{"compound": "C6H18Cr2N12", "space_group": "R-3", "system": "+1.6% uniaxial strain along [1-100]", "method": "r2SCAN0", "calculated band gap [eV]": 6.07}
{"compound": "SrGeAs2O8", "space_group": "C2/m", "method": "HSE06", "calculated band gap [eV]": 4.96}
{"compound": "Al2Cs2O3F2", "space_group": "C2/m", "method": "r2SCAN", "calculated band gap [eV]": 5.05}
{"compound": "Ta5S8", "space_group": "C2/m", "method": "r2SCAN+rVV10", "calculated band gap [eV]": 0.00}
{"compound": "Cu2SiSe2S", "space_group": "Cmc2_1", "method": "HSE06", "calculated band gap [eV]": 1.89}
{"compound": "ordered CaSe0.25Te0.75", "space_group": "Cmmm", "system": "+1.5% uniaxial strain along [010]", "method": "HSE06", "calculated band gap [eV]": 2.36}
{"compound": "TaGaO4", "space_group": "Immm", "method": "RS-DDH+SOC", "calculated band gap [eV]": 4.22, "experiment": "TaGaO4 (P2/c): band gap 4.61 eV (powder, diffuse reflectance)"}
{"compound": "wurtzite BP", "system": "+0.75% biaxial strain in the (11-20) plane", "method": "WC", "calculated band gap [eV]": 1.02, "experiment": "unstrained BP (F-43m): band gap 2.0 eV (298 K)"}